Simulation summary

Calculations on bertrandite Be$_4$Si$_2$O$_7$(OH)$_2$ with LDA yield a volume per atom of 8.5 A^3/atom. In experiments on it, the volume is 8.94 Å³/atom (diffraction).

With r²SCAN, we obtain for TaRu$_4$Ga$_3$ (I4/mmm, no. 139) an absorptive part ε$_2$ of the interband dielectric function averaged from 800 to 2500 nm of 12.